DFT results

barium zinc sulfide Ba₂ZnS₃ [Pnma], conduction electrons by r2SCAN + SOC => 600 K Seebeck coefficient when doped to 1e+18 carriers per cubic centimeter -536 uV/K, 600 K Seebeck coefficient when doped to 1e+19 carriers per cubic centimeter -339 uV/K, 600 K Seebeck coefficient when doped to 1e+20 carriers per cubic centimeter -158 uV/K, 600 K Seebeck coefficient when doped to 1e+21 carriers per cubic centimeter -52 uV/K
iron gallium nitride Fe₃GaN [R3̄m] by DFT-r2SCAN => mass density 7.49 g/cm3, energy above the convex hull of competing phases 175 meV/atom, cohesive energy 4.41 eV atom⁻¹, DOS(E_F) 0.19 per eV per atom
La-Au-Zn compound LaAu₂Zn₃ [P6/mmm] by DFT-PBEsol => lowest zone-center optical phonon frequency (negative if imaginary) 49.38 cm-1, ρ_ab (phonon-limited, 300 K) 37.45 micro-ohm cm, phonon-induced electrical resistivity in the c direction at room temperature 21.56 micro-ohm cm, electron-phonon mass enhancement parameter λ 0.803, electronic mean free path ℓ at room temperature 4.950 nm
Na₂CdTeS [P3m1] by r2SCAN+rVV10 shifted to the HSE06 gap => static index of refraction (electronic only) 2.34, electronic contribution to the dielectric constant 5.45, real refractive index (589 nm) 2.57, zero-frequency electronic birefringence Δn(0) 0.047, refractive-index anisotropy at 589 nm 0.119, photon energy at which the direct absorption coefficient reaches 1 μm⁻¹ 2.30 eV
MgPt7In2P2 [I4/mmm] by DFT-r2SCAN => reflectivity at 450 nm 60 %, reflectivity at 550 nm 62 %, reflectivity at 633 nm 62 %, reflectivity at 650 nm 62 %
Co-Al compound CoAl₆ [Cmcm] by DFT-r2SCAN => plasma frequency 4.79 eV, rms Fermi velocity ⟨v_F²⟩^(1/2) 5.51 ×10⁵ m/s, ρλ 12.9 ×10⁻¹⁶ Ω m², ħω_p,min 4.51 eV, maximum Drude plasma frequency 5.27 eV, ρλ along the most favorable axis 10.9 ×10⁻¹⁶ Ω m²
calcium bismuth oxide CaBi₂O₄ [C2/m], temperature: 300 K by DFT-r2SCAN => cubic-to-harmonic force ratio in percent at classical thermal displacements 16, percent of heat-carrying phonon scattering due to four-phonon processes 10, 100 × κ_C/(κ_P + κ_C) 8
In-Ga-Sn compound In₄GaSn₂ [R3̄m] by DFT-r2SCAN => maximum ρλ over the transport axes 12.9 ×10⁻¹⁶ Ω m²
AgCuGa₂Te₂Se₂ [C2] by r2SCAN + SOC (remark: The undoped crystal's own electrons and holes change the coefficient by 10 μV/K or more up to 10¹⁸ per cm³ at 600 K and up to 10¹⁹ at 900 K, and the second set's often at heavier doping and lower temperature too. Those values, of which some even have their sign reversed, hang on the gap, and on giving electrons and holes the same relaxation time. r2SCAN usually makes a gap too narrow. HSE06 gives these bands a gap of 1.07 eV) => electrical conductivity divided by relaxation time (undoped, third-best conducting axis, 300 K) 4.3e-05 ×10¹⁸ per Ω m s, electrical conductivity divided by relaxation time (undoped, third-best conducting axis, 600 K) 0.019 ×10¹⁸ per Ω m s, electrical conductivity divided by relaxation time (undoped, third-best conducting axis, 900 K) 0.19 ×10¹⁸ per Ω m s
lutetium nickel silicide LuNi₂Si₂ [I4/mmm], +2% uniaxial strain parallel to [100] by DFT-r2SCAN => lowest zone-center optical phonon frequency (negative if imaginary) 133.1 cm-1
iron cobalt silicide Fe₂Co₅Si [Pbam], (100) face, t_film = 12.0 Å by DFT-PBEsol => net spin moment 1.41 μB per atom
Sr₂Si₂Se₅ [P2₁/c] by r2SCAN+rVV10 => ∂E_g/∂p -18.9 meV/GPa, calculated hydrostatic deformation potential of the gap (dE_g/dlnV) 0.70 eV, calculated direct-gap volume deformation potential a_V -0.38 eV, bulk modulus 37.2 GPa
V-Ni-Pt compound V₅NiPt₄ [P4/mmm] by DFT-r2SCAN => stiffness matrix element C11 438 GPa, stiffness matrix element C12 39.5 GPa, stiffness matrix element C13 149 GPa, stiffness matrix element C33 377 GPa, stiffness matrix element C44 151 GPa, stiffness matrix element C66 59.4 GPa
rock-salt lead monoselenide [Fm3̄m] by r2SCAN+rVV10 => nearest-neighbour bond length d(Pb–Se) 3.07 Å
C15H9BrCl2O [P-1] by r2SCAN+rVV10 => electron occupation of the 2p subshell per carbon atom 2.7, occupied C 2p band center relative to the valence band maximum -4.81 eV, electron occupation of the 1s subshell per hydrogen atom 0.7, occupied H 1s band center relative to the valence band maximum -5.76 eV, electron occupation of the 2p subshell per oxygen atom 4.6, occupied O 2p band center relative to the valence band maximum -2.94 eV
(011̄5) Ba₂MnB₆O₁₂ surface [R3̄], O termination above O, O and B, from the bulk band edges by DFT-HSE06 => E_vac − E_VBM 5.83 eV
RuAl(100) grown on NaLuS₂(101̄4), lattice match 2 by r2SCAN+rVV10 (remark: this method failed a lab check: work of separation) => work per unit area to separate the interface into two free surfaces 2.04 J/m²
Mo-Cu-Ni compound Mo₂CuNi [Pmm2] by optB86b-vdW => density of electronic states g(E) within roughly 0.2 eV on either side of the Fermi level 0.827 states/eV per atom, ⟨v_F⟩ 3.048 10⁵ m/s
Ag₅SiS₄ [Pmmn] by DFT-r2SCAN => ΔH_f -0.23 eV atom⁻¹
Tl₂Sn₂Si₂O₇ [P3̄m1] by DFT-r2SCAN => ∂E_g/∂p -33.5 meV/GPa, calculated hydrostatic deformation potential of the gap (dE_g/dlnV) 1.45 eV, bulk modulus 43.3 GPa
sodium calcium chromium chloride NaCaCrCl₆ [P3̄1c] by r2SCAN+U+rVV10 => on-site magnetic moment m_Cr 2.75 Bohr magnetons
C40 vanadium digermanide [P6₄22] by DFT-r2SCAN => V 3d contribution to N(E_F) in states per eV per V atom 0.98, Ge 4s contribution to N(E_F) in states per eV per Ge atom 0.010, Ge 4p contribution to N(E_F) in states per eV per Ge atom 0.058
titanium vanadium selenide TiV₃Se₈ [R3̄m] by r2SCAN+rVV10 => J_s 0.16 T, spin polarisation at the Fermi level 56 %
rubidium silver manganese bromide RbAgMnBr₆ [P312] by r2SCAN+U+rVV10 => hull distance 109 meV/atom, mass density 3.98 g/cm3
Si2C [I-4m2] by PBEsol+SOC => density of electronic states g(E) within roughly 0.4 eV on either side of the Fermi level 0.210 states/eV per atom
(111) B2 HfRh surface, half a plane of Hf termination above Rh by DFT-r2SCAN => workfunction 3.44 eV
lanthanum tritelluride (LaTe₃) [Cmcm] by PBE0 => Debye temperature T_D 164 K; vs experiment: Debye temperature = 180.4 K (single crystal, calorimetric, relaxation calorimetry)
GaAs/AlAs interface on GaAs₀.₈₇₅P₀.₁₂₅(001) by HSE06 + SOC => conduction band offset (AlAs relative to GaAs) 0.004 eV, valence band offset (GaAs relative to AlAs) 0.591 eV, calculated band gap E_g of GaAs 1.335 eV, calculated band gap E_g of AlAs 1.930 eV; vs experiment: the interface of GaAs with AlAs: conduction band offset = 0.29 eV (AlAs's edge is the higher, 300 K), valence band offset = 0.5 eV (in size, film, approximate value, MBE grown)
Zr₂As₂Te [P4/nmm] by r2SCAN+rVV10 => calculated band gap 0.00 eV
wurtzite-kesterite copper zinc tin sulphide by DFT-r2SCAN => r2SCAN Boltzmann-transport lattice thermal conductivity κ_l along the best-conducting direction at room temperature 8.91 W/(m·K)
Mg-V-Pd compound MgVPd₂ [P4/mmm] by DFT-r2SCAN => net spin moment 0.00 μB per atom
baddeleyite-type TiO2 [P21/c], Na substituting for Ti, 1 in 8 by r2SCAN+D3(BJ) => net magnetic moment of the simulation cell (spin only) 3 Bohr magnetons, largest on-site spin moment 0.677 Bohr magnetons